Task: estimate the r2SCAN+U result for CoTe₂O₅ [P-42₁m, tetragonal].
Answer: density 4.61 g/cm³

Q: What does r2SCAN+rVV10 give for Cs₃AgAuI₅ [Pnma, orthorhombic]?
A: The density is 5.08 g/cm³, the energy above competing phases is 20 meV/atom and the cohesive energy is 2.80 eV/atom.

Task: estimate the r2SCAN result for MgRh₂Bi [Fm-3m, cubic].
Answer: density 10.78 g/cm³, cohesive energy 4.00 eV/atom and states at Fermi level 0.40 per eV per atom

Task: estimate the r2SCAN+U+rVV10 result for NiClF [P3m1, trigonal].
Answer: density 4.09 g/cm³ and energy above competing phases 139 meV/atom

Task: estimate the PBE result for CeCo₃B₂ [P6/mmm, hexagonal].
Answer: density 8.48 g/cm³, energy above competing phases -31 meV/atom, cohesive energy 5.81 eV/atom and states at Fermi level 0.48 per eV per atom

Q: What does r2SCAN give for CaY₃Si₄C₂ [P2/m, monoclinic]?
A: The density is 3.84 g/cm³, the energy above competing phases is 88 meV/atom, the cohesive energy is 5.42 eV/atom and the states at Fermi level is 0.36 per eV per atom.

Task: estimate the r2SCAN result for WCoIr2 [Cmcm].
Answer: density 19.03 g/cm³, energy above competing phases 25 meV/atom, cohesive energy 6.99 eV/atom and states at Fermi level 0.49 per eV per atom

Q: What does r2SCAN give for RbAgO2 [Cmcm]?
A: The density is 4.42 g/cm³, the energy above competing phases is -38 meV/atom and the cohesive energy is 3.08 eV/atom.

Q: What does PBEsol give for Ru₂AlSi [P4/mmm, tetragonal]?
A: The density is 8.475 g/cm³, the mean distance to the nearest neighbour is 2.539 Å, the mean distance from Al to its 8 nearest neighbours is 2.539 Å and the mean distance from Si to its 8 nearest neighbours is 2.539 Å.

Q: What does r2SCAN give for Li₅MnO₄ [Aea2, orthorhombic]?
A: The density is 2.66 g/cm³, the energy above competing phases is 55 meV/atom and the cohesive energy is 4.26 eV/atom.

Q: What does r2SCAN give for MgScTe₂ [P-3m1, trigonal]?
A: The density is 5.18 g/cm³, the cohesive energy is 3.71 eV/atom and the states at Fermi level is 0.54 per eV per atom.

Task: estimate the r2SCAN result for CsTc2As2 [I4/mmm].
Answer: density 6.61 g/cm³, cohesive energy 4.16 eV/atom and states at Fermi level 0.49 per eV per atom

Q: What does r2SCAN give for K2O3(ClO4) [Cmcm]?
A: The density is 2.47 g/cm³, the energy above competing phases is 63 meV/atom and the cohesive energy is 2.97 eV/atom.

Task: estimate the r2SCAN result for BeGeS₃ [P2₁, monoclinic].
Answer: density 3.06 g/cm³, energy above competing phases 50 meV/atom and cohesive energy 3.99 eV/atom

Task: estimate the r2SCAN+U result for MnOF [Pna2₁, orthorhombic].
Answer: density 4.70 g/cm³, energy above competing phases 63 meV/atom and states at Fermi level 0.02 per eV per atom

Q: What does r2SCAN+rVV10 give for Ta3As2Te2 [R3m]?
A: The density is 10.59 g/cm³, the energy above competing phases is 34 meV/atom, the cohesive energy is 5.69 eV/atom and the states at Fermi level is 0.40 per eV per atom.

Q: What does r2SCAN+rVV10 give for Al₃SbSe₄ [Pnma, orthorhombic]?
A: The density is 4.17 g/cm³, the energy above competing phases is 27 meV/atom and the cohesive energy is 3.93 eV/atom.

Q: What does PBEsol give for L12 Sc₃In?
A: The density is 4.665 g/cm³, the mean distance to the nearest neighbour is 3.156 Å, the lattice constant a is 4.463 Å and the mean distance from the Sc site to its 12 nearest neighbours is 3.156 Å.
In experiments on it, a = 4.46 Å. In experiments on Sc3In (hexagonal, P63/mmc), the density is 4.38 g/cm³.

Task: estimate the r2SCAN+rVV10 result for NiMn₂VO₆ [P1, triclinic].
Answer: density 5.43 g/cm³ and cohesive energy 5.50 eV/atom

Q: What does r2SCAN give for La₃MgCo₃C₃ [Pmmm, orthorhombic]?
A: The density is 5.70 g/cm³, the energy above competing phases is 133 meV/atom, the cohesive energy is 5.13 eV/atom and the states at Fermi level is 0.52 per eV per atom.

Task: estimate the r2SCAN result for AcCrReO6 [F-43m].
Answer: density 8.11 g/cm³, energy above competing phases 90 meV/atom, cohesive energy 6.00 eV/atom and states at Fermi level 0.20 per eV per atom

Task: estimate the r2SCAN result for MoAl6 [Cmcm].
Answer: density 3.68 g/cm³, energy above competing phases 120 meV/atom, cohesive energy 3.99 eV/atom and states at Fermi level 0.37 per eV per atom

Task: estimate the PBE result for LiScNiSi [F-43m, cubic].
Answer: density 4.32 g/cm³ and cohesive energy 4.40 eV/atom

Q: What does r2SCAN give for LiSi₂N₃ [Cmc2₁, orthorhombic]?
A: The density is 3.00 g/cm³, the energy above competing phases is -108 meV/atom and the cohesive energy is 5.54 eV/atom.